Q: What does r²SCAN+rVV10 give for KAlTe2 (space group C2/c)?
A: The cell volume per atom is 35.1 Å³/atom.

Q: What does WC give for fluorite CdF2 (space group Fm-3m) (+2.4% biaxial strain in the (001) plane)?
A: The cell volume per atom is 13.4 Å³/atom.
Experimentally, unstrained CdF2 (Fm-3m) has a volume of 13.03 Å³/atom (diffraction).

Task: estimate the DFT-r2SCAN result for Na2Fe3Ni9As7 (space group P-6, #174).
Answer: cell volume per atom 13.7 Å³/atom

Task: estimate the PET-OMat-S (machine-learned potential) result for WNb (space group Pm-3m, #221).
Answer: cell volume per atom 17.1 Å³/atom

Task: estimate the r²SCAN+D4 result for NO2Cl (space group P212121).
Answer: cell volume per atom 18.2 Å³/atom

Task: estimate the DFT-r2SCAN result for CsSbO2 (space group P-4, #81).
Answer: cell volume per atom 25.8 Å³/atom

Task: estimate the DFT-r2SCAN result for LiPd (space group P-6m2, #187).
Answer: cell volume per atom 13.7 Å³/atom
Measurements on it find a volume of 13.85 Å³/atom (diffraction).

Task: estimate the DFT-r2SCAN result for Mo2PH (space group P6_3/mmc, #194).
Answer: cell volume per atom 11.5 Å³/atom

Q: What does DFT-r2SCAN give for ordered Hf0.25Zr0.75N (space group Imm2, #44)?
A: The cell volume per atom is 11.9 Å³/atom.

Task: estimate the DFT-r2SCAN result for ThNi2 (space group P6/mmm).
Answer: cell volume per atom 18.1 Å³/atom
When ThNi2 (P6/mmm) is measured, the volume is 17.50 Å³/atom (diffraction).

Q: What does PET-OMat-S (machine-learned potential) give for Cu (space group Fm-3m) (at 1.5 GPa)?
A: The cell volume per atom is 11.7 Å³/atom.
In experiments on Cu (Fm-3m) at ambient pressure, the volume is 11.81 Å³/atom (diffraction).

Q: What does DFT-PBE give for Cs2LiVO4 (space group Cmc2_1, #36)?
A: The cell volume per atom is 19.8 Å³/atom.
In the lab, it shows a volume of 19.02 Å³/atom (diffraction).

Task: estimate the RPBE+D3 result for hcp cadmium metal (-0.75% biaxial strain in the (10-10) plane).
Answer: cell volume per atom 23.3 Å³/atom
As measured, unstrained Cd (P63/mmc) has a volume of 21.59 Å³/atom (diffraction).

Task: estimate the r²SCAN+rVV10 result for Cs2TcI6 (space group Fm-3m).
Answer: cell volume per atom 41.0 Å³/atom

Q: What does DFT-PBE give for IrO2 (space group P42/mnm)?
A: The cell volume per atom is 11.0 Å³/atom.
Experimentally, it has a volume of 10.68 Å³/atom (diffraction).

Task: estimate the DFT-PBE result for NaGe2N3 (space group Cmc2_1, #36).
Answer: cell volume per atom 12.6 Å³/atom